ordered Sn₀.₂₅Ge₀.₇₅S in No. 6 by HSE06 => calculated least direct gap 1.78 eV, calculated band gap with spin-orbit coupling 1.47 eV, calculated least direct gap with spin-orbit coupling 1.77 eV; vs experimental value: Sn0.25Ge0.75S (Pnma): smallest direct gap 1.43 eV (nanostructure, diffuse reflectance), band gap 1.4 eV (nanostructure, diffuse reflectance)
zeta-V₂O₅ by r2SCAN => calculated least direct gap 2.11 eV; vs experimental value: V2O5 (Pmmn): smallest direct gap 2.3 eV (powder, diffuse reflectance)
K₂Ni₃PdF₁₂ in No. 166 by HSE06 => calculated least direct gap 2.01 eV
AgInSnS4 in P4122 by HSE06 => calculated least direct gap 1.85 eV, calculated band gap with spin-orbit coupling 1.69 eV
MgCd₂Te₃ in No. 9 by HSEsol => calculated least direct gap 2.07 eV, calculated band gap with spin-orbit coupling 1.78 eV, density 5.19 g/cm³, energy above competing phases 2 meV/atom
yttrium gallium garnet (Y₃Ga₅O₁₂), on the r2SCAN structure by PBEsol-1/2 => calculated least direct gap 5.78 eV; vs experimental value: band gap 6.6 eV (garnet, 298 K)
NiGaF5 in P21212 by r2SCAN+U => calculated least direct gap 4.65 eV
Ba₆TeSe₅ in No. 12 by HSE06 => calculated least direct gap 2.89 eV, calculated band gap with spin-orbit coupling 2.47 eV, calculated least direct gap with spin-orbit coupling 2.70 eV
wurtzite ZnS in P63mc, on the r2SCAN structure by DD-RSH-CAM with spin-orbit coupling => calculated least direct gap 4.12 eV; vs experimental value: band gap 3.91 eV (2H, 2 K, gap at Gamma)
BaNb₂O₃(PO₄)₂ in No. 167 by HSE06 => calculated least direct gap 4.17 eV, calculated band gap with spin-orbit coupling 4.14 eV; vs experimental value: BaNb2O3(PO4)2 (R-3m): band gap 3.55 eV (powder, UV/Vis spectroscopy)
K₂HfO₃ in No. 26 by r2SCAN0 => calculated least direct gap 5.36 eV, density 4.34 g/cm³, energy above competing phases 94 meV/atom
Ce₂ZrGeN₅ in No. 36 by HSE06 => calculated least direct gap 0.46 eV
antiperovskite Li₃SeF by HSE06 => calculated least direct gap 5.13 eV, density 3.18 g/cm³, energy above competing phases 59 meV/atom
Na₃Nb₃MoTe₈ in No. 194 by HSE06 => calculated least direct gap 1.05 eV, calculated band gap with spin-orbit coupling 0.93 eV
ordered K₀.₅Li₀.₅BeCl₃ in No. 148 by r2SCAN+rVV10 => calculated least direct gap 6.51 eV
cobaltite (CoAsS) by HSE06 => calculated least direct gap 2.13 eV